Ag2AlCsF6 (space group R-3) was studied in r²SCAN, where its EFG tensor eigenvalue V_zz for Cs equals 5.81 ×10²¹ V/m², its Cs-site field-gradient asymmetry parameter equals 0.00, its magnitude of the Cs quadrupole coupling constant equals 0.482 MHz, its maximum cesium nuclear quadrupole resonance (NQR) frequency equals 0.103 MHz, its EFG tensor eigenvalue V_zz for Ag equals 4.30 ×10²¹ V/m² and its Ag-site field-gradient asymmetry parameter equals 0.00.
Within GGA-PBEsol, B10La2O19Y (space group C2) is found to have a stiffness matrix element C44 of 33.3 GPa, a stiffness matrix element C55 of 65.4 GPa, a stiffness matrix element C66 of 82.0 GPa, a stiffness matrix element C15 of 9.2 GPa, a stiffness matrix element C25 of 9.0 GPa and a stiffness matrix element C35 of 29.9 GPa.
Rh2FeGe (space group I4/mmm) was studied in r²SCAN, where its stiffness matrix element C11 equals 289 GPa, its stiffness matrix element C12 equals 197 GPa, its stiffness matrix element C13 equals 177 GPa, its stiffness matrix element C33 equals 312 GPa, its stiffness matrix element C44 equals 90.7 GPa and its stiffness matrix element C66 equals 136 GPa.
Within r²SCAN, Y3Rh2Ag (space group P4/mmm) is found to have an incompressibility of 95 GPa.
Pt13Ag3 (space group P-6m2) was studied in r²SCAN, where its volume equals 15.6 A^3/atom.
Within r²SCAN+U, CrO4W (space group Cmmm) is found to have a shear elastic modulus of 124 GPa and a modulus of elasticity in tension of 318 GPa.
The (210) surface of LiBiS2 (space group Fd-3m) was studied in r²SCAN, where its surface energy equals 0.37 J m-2.
Within optB88-vdW, Cs2TiF6 (space group P-3m1) is found to have a volume of 18.3 A^3/atom. Experiment gives it a volume of 18.59 Å³/atom (295 K, diffraction).
HgSe (space group F-43m) was studied in a learned potential, harmonic, on a structure that the potential relaxed and DFT didn't, where its frequency of the softest zone-centre optic mode with a machine-learning interatomic potential (negative when imaginary) equals 133 1/cm, its maximum phonon frequency at Γ from a machine-learned interatomic potential (no NAC) equals 133 1/cm, its lowest phonon frequency at cell-doubling wavevectors from a machine-learning potential (negative if imaginary) equals 4 1/cm, its largest imaginary phonon frequency from a machine-learning potential (given as negative, 0 if none) equals 0 1/cm, its phonon ω_max (MLIP) equals 192 1/cm and its first moment of the normalised phonon DOS from a machine-learned potential equals 108 1/cm. When HgSe (F-43m) is measured, the highest zone-centre phonon is 132 cm⁻¹ (far-infrared reflectivity).
Ba2CaLaS4 (space group P2/m) was studied in r²SCAN+rVV10, where its Ba-5d N(E_F) per eV per Ba atom equals 0.46, its Ca-3d N(E_F) per eV per Ca atom equals 0.16, its La-5d N(E_F) per eV per La atom equals 0.63, its La-4f N(E_F) per eV per La atom equals 0.082 and its S-3p N(E_F) per eV per S atom equals 0.029.
Within r²SCAN+rVV10, CsCmTe2 (space group P6_3/mmc) is found to have a ΔE_f of -1.58 eV/atom.
Within PET-OMat-S (machine-learned potential), HfZr5N2 (space group C2) is found to have an incompressibility of 137 GPa.
Within r²SCAN+SOC, electrons in Au3Sb4Y3 (space group I-43d) (remark: The undoped crystal's own electrons and holes change the coefficient by 10 μV/K or more up to 10¹⁸ per cm³ at 600 K and up to 10¹⁹ at 900 K, and the second set's often at heavier doping and lower temperature too. Those values hang on the gap, and on giving electrons and holes the same relaxation time. r2SCAN usually makes a gap too narrow. HSE06 gives these bands a gap of 0.86 eV) is found to have an absolute Seebeck coefficient S(T = 300 K) at doping level N = 1e+18 cm⁻³ of -423 μV/K, an absolute Seebeck coefficient S(T = 300 K) at doping level N = 1e+19 cm⁻³ of -235 μV/K, an absolute Seebeck coefficient S(T = 300 K) at doping level N = 1e+20 cm⁻³ of -117 μV/K and an absolute Seebeck coefficient S(T = 300 K) at doping level N = 1e+21 cm⁻³ of -30 μV/K.
Within r²SCAN+rVV10, a (12-32)-oriented BF7OS surface (space group R3m) is found to have a surface energy of 0.23 J m-2.
Within r²SCAN with HSE06 band edges, C on O's site in BaSi4O9 (space group P-6c2) (site 6k at 0.4 0.26 0.25, in the growth that favours it most) (remark: further charges may be stable) is found to have a defect formation energy at the valence band maximum (q = -2) of 11.87 eV.
Within r²SCAN+rVV10, body-centered cubic Nb(110)/hexagonal Pt2B(10-10) is found to have a W_sep of 4.54 J m-2, a shortest nearest-neighbor distance across the interface of 2.31 Å and a work function of Nb minus that of Pt2B of -0.78 eV.